First-principles data

formula & symmetry & case & theory & remark & result & measured \\
\hline
SrCuScTe3 & Cmcm & - & HSE06 & - & calculated least direct gap 1.24 eV & - \\
monoclinic Ba2LaAl2Sb4 & C2/m & - & r²SCAN+rVV10 & - & states at the Fermi level 0.43 per eV per atom & - \\
orthorhombic Cs4Ag2AsBi & Amm2 & - & CAM-B3LYP & - & calculated band gap 3.74 eV & - \\
cubic Laves phase LaMg2 & - & - & r²SCAN & - & volume 28.3 Å³/atom & volume = 28.49 Å³/atom (295 K, diffraction) \\
monoclinic ZnBeS2 & Cm & - & r²SCAN & - & electron density of states mass 0.75 m_e; effective density of conduction states at 300 K 1.6e+19 per cm³; distance to the next conduction band 0.61 eV; hole mass 0.61 m_e; hole density of states mass 1.0 m_e; effective density of valence states at 300 K 2.5e+19 per cm³ & - \\
monoclinic Mg2ZnS3 & Cc & vacant zinc site (VZn) & r²SCAN with HSE06 band edges & further charges may be stable & zero phonon line (electron capture at charge -1) 1.95 eV; relaxation energy (electron capture at charge -1) 0.58 eV; mean phonon energy (electron capture at charge -1) 32 meV; lower bound on the Huang Rhys factor (electron capture at charge -1) 18.0; classical barrier to nonradiative capture (electron capture at charge -1) 0.80 eV; emission peak if radiative (electron capture at charge -1) 1.36 eV & - \\
rhombohedral Sr3YIrO6 & R-3c & - & r²SCAN & - & field gradient Vzz (O) 8.36 ×10²¹ V/m²; field gradient's asymmetry (O) 0.15; quadrupole coupling size (O) 5.17 MHz; highest NQR line (O) 1.54 MHz & - \\
tetragonal Ni5Cu & P4/mmm & - & r²SCAN & - & reflectance (450 nm) 66 %; reflectance (550 nm) 67 %; reflectance (633 nm) 69 %; reflectance (650 nm) 70 % & - \\
rhombohedral Ni3Se8 & R-3 & - & r²SCAN & - & field gradient Vzz (Ni) 1.70 ×10²¹ V/m²; field gradient's asymmetry (Ni) 0.47; quadrupole coupling size (Ni) 6.64 MHz; highest NQR line (Ni) 3.44 MHz & - \\
trigonal GeBi4Te7 & P-3m1 & applied [1-100]–[0001] shear of +4.5% & GFN1-xTB (tight binding) & - & lowest optical phonon at the zone centre (negative if imaginary) -156.4 cm⁻¹ & - \\
trigonal RhPt2Ga2 & P-3m1 & - & HSE06 & - & density of states within about 0.2 eV of the Fermi level 0.162 states/eV per atom & - \\
rhombohedral TmTa2Fe9 & R-3m & - & r²SCAN & 4f moments left out & net moment 1.53 μB/atom & - \\
orthorhombic YMgSn3 & Pbcm & - & r²SCAN & - & energy of formation -0.39 eV/atom & - \\
monoclinic MnCr2S4(001) surface & C2/m & - & r²SCAN & - & surface ionization energy 5.58 eV & - \\
robinsonite (Pb4Sb6S13) & - & - & r²SCAN+rVV10 & - & mean electron mass 0.43 m_e & - \\
trigonal V2W7 & P-3m1 & - & r²SCAN & - & plasma frequency 6.27 eV; rms Fermi velocity 7.84 ×10⁵ m/s; resistivity times mean free path 10.5 ×10⁻¹⁶ Ω m²; lowest plasma frequency 6.02 eV; highest plasma frequency 6.40 eV; resistivity times mean free path along best axis 10.3 ×10⁻¹⁶ Ω m² & - \\
rhombohedral CsIBr2 & R-3m & - & r²SCAN+rVV10 & - & mean electron mass 1.60 m_e & - \\
Cs3InBr6 & P42/m & - & r²SCAN+rVV10 shifted to the HSE06 gap & - & refractive index at long wavelengths 1.81; electronic permittivity 3.28; refractive index at 589 nm 1.85; birefringence at long wavelengths 0.007; birefringence at 589 nm 0.007; Abbe number 27 & - \\
rock-salt PrAs & - & - & r²SCAN+rVV10 & - & wavelength (dip in reflectance) 540 nm; reflectance (dip in reflectance) 33 % & - \\
BaC2O4·H2O & C2/m & - & r²SCAN & - & gap slope with pressure -24.0 meV/GPa; calculated gap slope with log volume 1.02 eV; calculated least direct gap slope with log volume 0.55 eV; hydrostatic bulk modulus 42.3 GPa & - \\
cubic Cu3ZnNi4O12 & Im-3 & - & r²SCAN+U & - & interband ε2 (3 eV) 7.4; interband ε2 (5 eV) 4.6 & - \\
hexagonal MoAs & P-6m2 & - & PET-MAD-S 1.6 (machine-learned potential) & - & volume 16.2 Å³/atom & - \\
triclinic Ni2CoMn3(PO4)6 & P1 & - & r²SCAN+U shifted to the HSE06 gap & - & calculated onset above band gap 0.08 eV; onset of direct absorption at 10 per μm 2.59 eV; direct absorption at 589 nm 0.00 per μm; efficiency of an ideal solar cell 0.5 μm thick by direct absorption 17.8 % & - \\
orthorhombic NbPdPt & Imm2 & - & r²SCAN & - & interband ε2 (3 eV) 23; interband ε2 (5 eV) 9.8 & - \\
rock-salt CuCl & - & - & r²SCAN & - & energy of formation -0.41 eV/atom & CuCl (cubic, F-43m): formation enthalpy = -136 kJ/mol \\
BaLa(BO3)2 & C2/c & - & r²SCAN & - & quadrupole coupling size (La) 40.6 MHz; highest NQR line (La) 8.37 MHz; field gradient Vzz (B) 2.64 ×10²¹ V/m²; field gradient's asymmetry (B) 0.09; quadrupole coupling size (B) 2.60 MHz; highest NQR line (B) 1.30 MHz & - \\
monoclinic MgWO4 & P2/c & - & GW (G0W0 from r²SCAN) & - & calculated band gap 5.00 eV & band gap = 4.06 eV (wolframite, direct, optical absorption) \\
cubic PuBe13 & Fm-3c & - & r²SCAN & - & electrons per atom (filled shells, Pu 6d) 2.5; band centre from the Fermi level (filled shells, Pu 6d) -2.93 eV; electrons per atom (filled shells, Pu 5f) 5.1; band centre from the Fermi level (filled shells, Pu 5f) -1.06 eV & - \\
trigonal RbLiCrO4 & P31c & electron carriers & HSE06 + spin-orbit coupling & The electrons are so heavy that they may hop rather than move in bands, which the calculation assumes & Seebeck coefficient at 900 K (doping 1e+18 per cm³) -870 μV/K; Seebeck coefficient at 900 K (doping 1e+19 per cm³) -672 μV/K; Seebeck coefficient at 900 K (doping 1e+20 per cm³) -473 μV/K; Seebeck coefficient at 900 K (doping 1e+21 per cm³) -274 μV/K & - \\
monoclinic ReBr2Cl2 & C2/m & - & r²SCAN+rVV10 & - & energy above hull 0.0 meV/atom; cohesive energy 3.37 eV/atom; density 5.63 g/cm³; formation energy with spin-orbit coupling -0.634 eV/atom & - \\
KNaBeH4 & P63 & - & r²SCAN & - & energy of formation -0.31 eV/atom & - \\
AgInSnSe4 & I-4 & - & r²SCAN and r²SCAN+rVV10 & signs depend on the cell's orientation & ions' part of the Pockels coefficient (r41) -1.82 pm/V; ions' part of the Pockels coefficient (r63) -0.96 pm/V; ions' part of the Pockels coefficient (r51) 0.82 pm/V; ions' part of the Pockels coefficient (r13) 0.18 pm/V & - \\